DFT results

YZr2Zn [P4mm]
functional: DFT-r2SCAN
n(Y 4d) per atom summed over filled states: 2.3
band center ε_4d − EF of occupied Y states: -1.39 eV
n(Zr 4d) per atom summed over filled states: 3.1
band center ε_4d − EF of occupied Zr states: -1.38 eV
n(Zn 3d) per atom summed over filled states: 9.9
band center ε_3d − EF of occupied Zn states: -7.29 eV

cubic SrCrO₄ [Ia3̄d, no. 230]
functional: r2SCAN+rVV10
atomic volume: 14.9 Å³ per atom
measured: SrCrO4 (P21/c): volume 14.26 Å³/atom (diffraction)

hausmannite (Mn₃O₄)
functional: HSE06+D3
remark: D3 may have made this false
elastic stiffness constant C33: 180 GPa
elastic stiffness constant C44: 56.4 GPa
elastic stiffness constant C66: 24.9 GPa

monoclinic Ba₈Ni₆N₇ [C2/c, no. 15]
functional: DFT-r2SCAN
shear modulus G: 25.2 GPa
Young's modulus: 66.4 GPa
Poisson's ratio (μ): 0.32
theoretical density: 5.67 g/cm³
hydrostatic bulk modulus: 59.5 GPa
universal anisotropic index: 0.18

Sc2Co3Ni [P63/mmc]
functional: r2SCAN + spin-orbit coupling
spin-only saturation magnetization μ₀M_s: 0.50 T

Co3(BO3)2 [P21212]
functional: r2SCAN+U
Vzz at the B nucleus: 2.87 ×10²¹ V/m²
η of the EFG at B: 0.03
magnitude of the B quadrupole coupling constant: 2.82 MHz
highest zero-field quadrupole resonance frequency of the B nuclei: 1.41 MHz

tetragonal SrIr₂Ge₂ [I4/mmm, no. 139]
functional: PBEsol + spin-orbit coupling
energy below which phonons contribute half of the electrical resistivity at 77 K: 11 meV

rhombohedral YMgPd₄Ga₂ [R3̄m, no. 166]
functional: DFT-r2SCAN
free-carrier plasma frequency: 5.98 eV
root-mean-square Fermi velocity: 7.62 ×10⁵ m/s
resistivity–mean free path product (ρλ): 11.1 ×10⁻¹⁶ Ω m²
minimum plasma energy ħω_p: 5.15 eV
maximum plasma energy ħω_p: 6.36 eV
ρ0λ along the best axis: 9.80 ×10⁻¹⁶ Ω m²